Experimental results

By experiment, one obtains for C10H8Br2N2Pd (C2/c, Z = 4, 150 K, diffraction) a volume of the unit cell of 1089 Å³.

By experiment, one obtains for BiRh (P63/mmc, 4 atoms per cell, 295 K, powder X-ray diffraction) a volume of the unit cell of 82.18 Å³.

Measurements on HgCl2 (Pnma, 12 atoms per cell) yield a volume of the unit cell of 331.4 Å³.

Measurements on USn3 (Cu3Au type, Pm-3m, 4 atoms per cell, polycrystal, 298 K, X-ray diffraction) yield a volume of the unit cell of 97.97 Å³.

By experiment, one obtains for PtSb2 (cubic, Pa-3, 12 atoms per cell) a volume of the unit cell of 265.8 Å³.

Measurements on Na3As (P63/mmc, Z = 2, diffraction) yield a volume of the unit cell of 201.4 Å³.

Measurements on LiMnVO4 (Cmcm, 28 atoms per cell, 297 K, diffraction) yield a volume of the unit cell of 320.6 Å³.

Measurements on ScMnSi (Fe2P type, P-62m, Z = 3, X-ray diffraction) yield a volume of the unit cell of 143.5 Å³.

By experiment, one obtains for NdNiO3 (Pnma, 20 atoms per cell, diffraction) a volume of the unit cell of 220.6 Å³.

Measurements on Ag2BiO3 (Pnna, Z = 4, diffraction) yield a volume of the unit cell of 360.6 Å³.

By experiment, one obtains for BaCu8P4 (I4/m, 26 atoms per cell, structure determination) a volume of the unit cell of 402.8 Å³.

Measurements on GaS (P63/mmc, 8 atoms per cell, diffraction) yield a volume of the unit cell of 172.5 Å³.

Measurements on VCl3 (DO5, R-3, hexagonal axes, 24 atoms per cell) yield a volume of the unit cell of 545.5 Å³.

Measurements on CaPdPb (Pnma, 12 atoms per cell, powder X-ray diffraction) yield a volume of the unit cell of 279.9 Å³.

By experiment, one obtains for Fe2CuS3 (Pnma, 24 atoms per cell, diffraction) a volume of the unit cell of 447.9 Å³.

By experiment, one obtains for Bi2Pt3S2 (I213, 28 atoms per cell, diffraction) a volume of the unit cell of 595.1 Å³.